Computed values

* Na4PdIn3O8 [C2/m, #12]: r2SCAN distance to the next valence band of its spin 0.87 eV
* Hf7Co2Bi2 [Imm2, #44]: r2SCAN states at Fermi level with spin-orbit coupling 0.73 per eV per atom
* SiO2 (001) [P41212] covered by FeNi3 (100): r2SCAN+rVV10 shortest distance across 1.94 Å, interface dipole -1.67 eV
* SrHfV2O8 [P-3m1, #164]: PET-MAD-S 1.6 (machine-learned potential) lowest optical phonon at the zone centre (negative if imaginary) -50.16 cm⁻¹
* CaS (100) covered by Zr5Si3 (10-10): r2SCAN+rVV10 (remark: this method failed a lab check: work of separation) work of separation 1.33 J/m²
* RbKLi2Se2 [P4mm], +1.5% biaxial strain in the (110) plane: PBEsol+D3(BJ) energy relative to the unstrained cell 2.159 meV/atom, mean in-plane stress, positive in tension 0.961 GPa
* rutile tin dioxide, zinc-for-tin substitution neighboring a nitrogen-for-oxygen substitution: r2SCAN metastable transition level above valence band (+2/+1) 1.54 eV, metastable transition level above valence band (+1/0) 0.95 eV, metastable transition level above valence band (0/-1) 1.15 eV, metastable transition level above valence band (-1/-2) 1.34 eV
* Si2GeO6 [Cc, #9]: MACE-MPA-0 (machine-learned potential) formation energy -2.57 eV/atom
* LuRu3B2 [P6/mmm, #191]: HSE06 computed band gap 0.00 eV [experimental value: band gap 0 eV (a metal, no gap)]
* Sr2CoO4 [Cmce, #64]: HSE06 computed band gap 1.75 eV
* 3R-WS2 [R3m], W vacancy, in the growth that favours it most: r2SCAN+rVV10 with HSE06 band edges (remark: further charges may be stable) formation energy with Fermi level at valence band top (charge +1) 4.34 eV, formation energy with Fermi level at valence band top (charge 0) 4.00 eV, formation energy with Fermi level at valence band top (charge -1) 4.31 eV, formation energy with Fermi level at valence band top (charge -2) 5.12 eV, formation energy with Fermi level at valence band top (charge -3) 6.45 eV, formation energy with Fermi level at valence band top (charge -4) 8.22 eV
* ordered Mg0.5Cd0.5Te [Pmn21, #31], fluorine-for-tellurium substitution, site 2a at 0 0.08 0.37, in the growth that favours it most: r2SCAN+rVV10 with HSE06 band edges formation energy with Fermi level at valence band top (charge +1) 0.69 eV, formation energy with Fermi level at valence band top (charge -1) 3.76 eV
* TaNi3Se4 [P-43m, #215]: r2SCAN bulk over shear modulus 2.37, longitudinal sound speed 3.23 km/s, transverse sound speed 1.68 km/s, mean sound speed 1.88 km/s, Debye temperature 203 K, minimum lattice thermal conductivity 0.48 W/(m K)
* Zn(O2)F2 [P2/c]: r2SCAN+rVV10 electron mass (along c) 6.8 m_e, electron mass (along b) 12 m_e
* Mo2Ni3Si Laves phase: r2SCAN (remark: the magnetic order is undecided) magnetic moment 0.24 μB/atom
* MgInBi [F-43m, #216]: HSE06 computed least direct gap 0.07 eV, computed band gap with spin-orbit coupling 0.00 eV
* BaTi4O9 [Pmmn], (012) surface, ending in O over Ba (out of BaTi2O), TiO3, Ti, O, O, O, O, Ti2O (out of BaTi2O) and O, from the bulk band edges: r2SCAN surface ionization energy 6.57 eV
* antifluorite magnesium silicide: optB88-vdW computed band gap 0.34 eV [experimental value: band gap 0.77 eV (antifluorite, 0 K, indirect)]
* plutonium dodecaboride (PuB12) [Fm-3m, #225]: HSE06 density of states within about 0.4 eV of the Fermi level 0.102 states/eV per atom, spin polarisation near the Fermi level 13.94 %, largest spin moment on one atom 4.299 μB
* YF3 [Pm-3m]: r2SCAN electron density of states mass 0.67 m_e, effective density of conduction states at 300 K 1.4e+19 per cm³, distance to the next conduction band 0.74 eV, hole mass 5.0 m_e, hole density of states mass 19 m_e, effective density of valence states at 300 K 2.2e+21 per cm³
* Nb2Ru3Ga [P4/mmm]: r2SCAN states at the Fermi level 0.74 per eV per atom
* BaS3 (100) covered by Ti2InN (0001): r2SCAN+rVV10 (remark: this method failed a lab check: work of separation) work of separation 4.34 J/m²
* Ti4C2AsSe [P-6m2, #187]: MACE-MPA-0 (machine-learned potential) (remark: without LO-TO splitting) highest zone-center phonon 499 cm-1
* Li2ThTe3 [C2/m, #12]: r2SCANh computed least direct gap 2.16 eV, computed band gap with spin-orbit coupling 2.01 eV, density 5.82 g/cm³, energy above competing phases -5 meV/atom